Simulation summary

At the r2SCAN meta-GGA level, pyrochlore Bi<sub>2</sub>Sn<sub>2</sub>O<sub>7</sub> (-2% uniaxial deformation along [110]) shows a median optical transition energy E<sub>med</sub> of 6.628 eV, an energy relative to the unstrained structure of 3.806 meV/atom and a tension-positive uniaxial stress of -4.310 GPa.

Experimentally, unstrained Cs2PtI6 (Fm-3m) has a = 11.37 Å (powder). According to r2SCAN meta-GGA, Cs2PtI6 (space group Fm-3m) (+1.5% biaxial strain in the (111) plane) has a unit-cell edge length a of 11.65 Å, a theoretical density of 5.131 g/cc, a mean distance to the closest neighbouring atom of 3.009 Å, a minimum first-shell distance around Pt of 2.702 Å, a longest Pt–X distance (X = first-shell neighbor) of 2.702 Å and an ε<sub>zz</sub> (z normal to the (111) plane) of -0.789 %.

According to DFT (PBEsol), Pb4HgS5 (space group R-3m) has a volume of 25 Å³/atom.

At the r2SCAN meta-GGA level, LaRhTeO6 (space group P-31c) (remark: without LO-TO splitting) shows an ω<sub>max</sub>(Γ) of 700 cm^-1.

At the r2SCAN meta-GGA level, Zr<sub>2</sub>WB<sub>6</sub> (space group P6/mmm) shows an interband contribution to ε<sub>2</sub> at 0.5 eV of 56, an interband contribution to ε<sub>2</sub> at 0.75 eV of 35, an interband contribution to ε<sub>2</sub> at 1 eV of 29, an interband contribution to ε<sub>2</sub> at 1.25 eV of 26, an interband contribution to ε<sub>2</sub> at 1.5 eV of 18 and an interband contribution to ε<sub>2</sub> at 2 eV of 13.

At the r2SCAN meta-GGA level, BaGaF<sub>5</sub> (space group P2<sub>1</sub>2<sub>1</sub>2<sub>1</sub>) shows a low-frequency dielectric constant of 9.

According to HSE06+SOC, electron transport in LiSrB<sub>3</sub>S<sub>6</sub> (space group Cc) has a Seebeck coefficient S at T = 300 K and doping concentration 1e+18 cm⁻³ of -692 μV/K, a Seebeck coefficient S at T = 300 K and doping concentration 1e+19 cm⁻³ of -494 μV/K, a Seebeck coefficient S at T = 300 K and doping concentration 1e+20 cm⁻³ of -295 μV/K and a Seebeck coefficient S at T = 300 K and doping concentration 1e+21 cm⁻³ of -95 μV/K.

According to r2SCAN meta-GGA, Pd<sub>2</sub>CuAu (space group R-3m) has a Bader partial charge averaged over Pd sites of -0.10 e, a Bader partial charge averaged over Cu sites of 0.25 e and a Bader partial charge averaged over Au sites of -0.05 e.

At the r2SCAN+rVV10 with HSE06 band edges level, Zr on the La site (ZrLa) in La<sub>2</sub>MgZnTe<sub>5</sub> (space group Cmc2<sub>1</sub>) (4a site at (0, 0.13, 0.38)) shows a spectral width of the emission at T = 300 K (h⁺ capture, initial q = 0) of 0.25 eV.

At the r2SCAN meta-GGA level, CaEu<sub>2</sub>IrO<sub>6</sub> (space group P2<sub>1</sub>/c) shows a principal EFG component V<sub>zz</sub> at the Ca site of -0.85 ×10²¹ V/m², an asymmetry parameter of the electric field gradient at Ca of 0.62, an absolute value of the nuclear quadrupole coupling constant of calcium of 0.835 MHz and a highest NQR transition frequency for Ca of 0.172 MHz.

According to r2SCAN meta-GGA, ZrTi2Fe3 (space group P4/mmm) has an unscreened plasma energy of the conduction electrons of 5.26 eV, a smallest principal value of unscreened ħω_p of 4.80 eV, a lowest plasmon frequency of 15.39 eV, an opaque-surface solar absorptance α<sub>sol</sub> of 42 %, a visible light transmittance of a 10 nm film of 24 % and a width of the energy range where the principal components of Re ε differ in sign of 0.00 eV.

At the r2SCAN meta-GGA level, BaCa<sub>2</sub>Ag (space group Cmcm) shows a volume of 39 Å³/atom.

At the r2SCAN meta-GGA level, KVSe2 (space group P63/mmc) shows a θ<sub>D</sub> from the mean sound velocity of 343.4 K.

According to r2SCAN meta-GGA, černýite (Cu<sub>2</sub>CdSnS<sub>4</sub>) has an electron effective mass in the ab plane of 0.11 m₀ and an electron effective mass along the c axis of 0.083 m₀.

At the r2SCAN meta-GGA level, ZnUO<sub>4</sub> (space group Cmmm) shows a density of states effective mass for electrons of 11 m₀, an effective DOS N<sub>c</sub> (T = 300 K) of 9.3e+20 per cm³, an energy difference between the first and second conduction bands of 0.06 eV, a hole eff. mass of 2.9 m₀, a hole DOS mass m<sub>dh</sub> of 4.6 m₀ and a VB effective density of states at 300 K of 2.5e+20 per cm³.

According to r2SCAN+rVV10, CsNdTe4 (space group P4/nbm) (remark: 4f moments left out) has a magnetic moment per atom of 0.0 μ_B/atom.

At the r2SCAN+U level, Ca<sub>5</sub>VO<sub>6</sub> (space group C2/m) shows a valence-band separation E<sub>v1</sub> − E<sub>v2</sub> within the VBM spin channel of 0.00 eV.

According to SevenNet-0 (machine-learned potential), Mn<sub>2</sub>Fe<sub>2</sub>Ni (space group I4mm) (+0.5% uniaxial deformation along [001]) (remark: without LO-TO splitting) has an ω<sub>max</sub>(Γ) of 410 cm^-1.

At the r2SCAN meta-GGA level, PdPtF<sub>6</sub> (space group R-3) shows a VB effective density of states at 300 K of 2.2e+20 per cm³, a valence-band separation E<sub>v1</sub> − E<sub>v2</sub> within the VBM spin channel of 0.00 eV and an energy spacing ΔE between the α- and β-spin valence-band tops of 0.22 eV.

At the MACE-MPA-0 (machine-learned potential) level, GaFe (space group Pm-3m) shows a G<sub>Hill</sub> of 29.40 GPa, an E<sub>VRH</sub> of 81.13 GPa, an elastic stiffness constant C<sub>11</sub> of 118.1 GPa, an elastic stiffness constant C<sub>12</sub> of 111.4 GPa, an elastic stiffness constant C<sub>13</sub> of 111.9 GPa and an elastic stiffness constant C<sub>33</sub> of 111.4 GPa.

At the SCAN level, Hf4Ta3C7 (space group C2/m) shows a calculated VBM–CBM gap of 0.0 eV.

According to HSE06 hybrid DFT, V on Zr's site in ZrO2 (space group P42/nmc) has a (0/+) charge transition level above the VBM of 2.41 eV, a donor ionization energy (0/+) of 3.31 eV, an acceptor ionization energy (-/0) of 2.71 eV, a (-/0) charge transition level below the CBM of 3.00 eV, a (2-/-) charge transition level above the VBM of 4.89 eV and a (2-/-) charge transition level below the CBM of 0.83 eV.

According to r2SCAN meta-GGA, Rb2BeH4 (space group Pnma) has a formation energy of -0.4 eV/atom.

At the r2SCAN meta-GGA level, Ba<sub>3</sub>Ga<sub>4</sub>Si<sub>2</sub> (space group C2/m) shows a total e–ph coupling constant of 0.67, a percentage of the electron-phonon coupling constant λ from the three lowest branches of 28 %, a SC transition temperature (Tc) of 2.6 K, a superconducting Tc from anisotropic theory of 2.8 K, a superconducting transition temperature from the McMillan formula of 2.8 K and an Allen–Dynes T<sub>c</sub> of 2.9 K.